{"compound": "Cd₃HgMg₂O₆", "space_group": "P1", "method": "DFT (PBEsol)", "ΔEf [eV/atom]": -1.5}
{"compound": "ZrCu₂Ga", "space_group": "Fm3̄m", "system": "uniaxial strain ∥ [111]: -2.25%, transverse dimensions constant", "method": "DFT (r2SCAN)", "lowest zone-center optical phonon frequency (negative if imaginary) [cm⁻¹]": 141.6}
{"compound": "BaTiSeS₂", "space_group": "C222₁", "method": "DFT (r2SCAN)", "remark": "elastically unstable", "density [g/cc]": 4.47}
{"compound": "ScCoIrAl", "space_group": "F4̄3m", "method": "hybrid DFT (HSE06)", "theoretical band gap [eV]": 0.0}
{"compound": "UIrGe", "space_group": "Pnma", "method": "DFT (r2SCAN)", "remark": "metallic, and in good metals electrons carry most of the heat", "bulk-to-shear modulus ratio": 2.88, "speed of sound (longitudinal) [km s⁻¹]": 3.93, "sound velocity vT (shear mode) [km s⁻¹]": 1.92, "vm [km s⁻¹]": 2.15, "θ_Debye [K]": 240, "minimum lattice thermal conductivity κ_min [W/(m K)]": 0.61}
{"compound": "AgSbTe₃", "space_group": "R3̄m", "method": "r2SCAN+rVV10", "ΔEf [eV/atom]": -0.1}
{"compound": "CsCu3In6SiTe13", "space_group": "R3", "system": "temperature: 300, mass of: Cs, mass: 204.4", "method": "Boltzmann equation in PET-MAD, on a structure that the potential relaxed and DFT didn't, with Cs's mass set to 204.4", "average κL at room temperature (MLIP, BTE, one element's mass modified) [W/(m K)]": 0.94, "largest eigenvalue of the κl tensor at room temperature (Peierls–Boltzmann equation, machine-learned force field, mass of one species rescaled) [W/(m K)]": 0.96, "Boltzmann-transport lattice thermal conductivity κl along the poorest-conducting direction at room temperature from a machine-learned force field after mass substitution on one element [W/(m K)]": 0.90, "ratio of maximum to minimum directional lattice thermal conductivity at room temperature from the Boltzmann transport equation with a machine learning potential and a modified atomic mass for one element": 1.07, "average κL at room temperature without isotope scattering (MLIP, BTE, one element's mass altered) [W/(m K)]": 0.94, "mean relative phonon linewidth at room temperature (BTE, machine-learning potential, one element's mass changed) [%]": 1.66}
{"compound": "Cs3B6H12Se4Br", "space_group": "P63mc", "system": "at 300 K", "method": "DFT (r2SCAN)", "phonon frequency below which 50% of the heat is carried [cm⁻¹]": 27, "phonon frequency below which 90% of the heat is carried [cm⁻¹]": 52}
{"compound": "Ti2TaAl3", "space_group": "Cmmm", "method": "DFT (r2SCAN)", "bare conduction-electron plasma energy Ep [eV]": 5.03, "lowest principal unscreened plasma frequency [eV]": 4.80, "first (lowest) plasmon energy [eV]": 17.34, "negative of the ratio of the real to the imaginary part of the permittivity at 633 nm": 0.05, "solar-weighted absorptance of an optically thick sample [%]": 41, "daylight transmission at 10 nm thickness [%]": 27}
{"compound": "Zr₂FeGaC", "space_group": "P4/mmm", "method": "DFT (PBEsol)", "remark": "not the ground state", "magnetic moment per atom [Bohr magnetons per atom]": 0.3}
{"compound": "Li₂ZnSiSe₄", "space_group": "I4̄", "method": "r2SCANh", "theoretical minimum direct band gap [eV]": 3.89, "theoretical band gap with SOC [eV]": 3.80, "density [g/cc]": 3.88, "energy above the convex hull of competing phases [meV/atom]": -15}
{"compound": "Sc₂Cu₃Si", "space_group": "P6₃/mmc", "method": "DFT (r2SCAN)", "average formation energy E_f for a vacancy set [eV]": 1.46}
{"compound": "CaCuGe₂O₆", "space_group": "C2/c", "method": "r2SCAN+U", "cell volume per atom [Å3/atom]": 13, "observed": "CaCuGe2O6 (P21/c): volume 11.73 Å³/atom (200 K, diffraction)"}
{"compound": "Fe2Co4GaSi", "space_group": "R-3m", "method": "DFT (r2SCAN)", "elastic stiffness C11 [GPa]": 404, "elastic stiffness C12 [GPa]": 145, "elastic stiffness C13 [GPa]": 117, "elastic stiffness C33 [GPa]": 431, "elastic stiffness C44 [GPa]": 102, "elastic stiffness C14 [GPa]": -38.6}
{"compound": "ThPS", "space_group": "P4/nmm", "method": "DFT (r2SCAN)", "N(EF) [per eV per atom]": 0.31}
{"compound": "K5AuBr4", "space_group": "C2/m", "method": "GW (G0W0 from HSE06)", "theoretical minimum direct band gap [eV]": 5.983}